First-principles data

formula  space group  case  expt.  functional  result
MgZnTe2  P-4m2  -3% biaxial strain in the (001) plane  -  LAK  calculated minimum direct band gap 2.253 eV
TiNi2Sn  Fm-3m  at 8 GPa  -  PET-OMAD-S (machine-learned potential)  G_VRH 47.45 GPa; Young's modulus E in the Hill approximation 131.7 GPa; C11 220.0 GPa; C12 184.5 GPa; C44 89.36 GPa; Poisson's ratio ν_H in the Hill approximation 0.388
AgNa3Br2  P4/nmm  -  -  the learned potential PET-MAD, at its own relaxed structure and not DFT's  equilibrium volume predicted by a machine-learned interatomic potential 27.74 Å^3/atom; E_f (MLIP energies, MLIP-relaxed geometries) -1.144 eV atom⁻¹; machine-learned force field energy above the hull of competing phases at MLFF-optimised geometries 80 meV/atom
RuWB4  P-6m2  -  -  PBE  E_form -0.31 eV atom⁻¹
rutile SnO2  P42/mnm  under 8 GPa  SnO2 (P42/mnm) at ambient pressure: volume = 11.91 Å³/atom (diffraction)  PBEsol  cell volume per atom 11.7 Å^3/atom
L11 CuPt  R-3m  +1% biaxial strain parallel to (0001)  -  PET-MAD-S 1.6 (machine-learned potential)  cell volume per atom 13.8 Å^3/atom
Ca2N  R-3m  under 1 GPa  Ca2N (R-3m) at ambient pressure: plasma energy = 2.78 eV (Drude-Lorentz fit to reflectivity)  PBEsol  density of states within about 0.2 eV of the Fermi energy 0.305 states/eV per atom; mean Fermi speed 4.501 10⁵ m/s; ħω_p (directional average) 2.696 eV; intraband plasma frequency ω_p (E ∥ ab) 3.224 eV; Drude plasma frequency for light polarized along c 1.005 eV; bulk resistivity × MFP, directional mean 30.72 10⁻¹⁶ Ω m²
β-Na3SbS4  -  -  -  r2SCAN+rVV10  lowest optical phonon frequency 63 cm^-1; highest optical phonon frequency for q → 0 including the nonanalytic term 400 cm^-1; in-phase vibration frequency of Na and its periodic replicas 136 cm^-1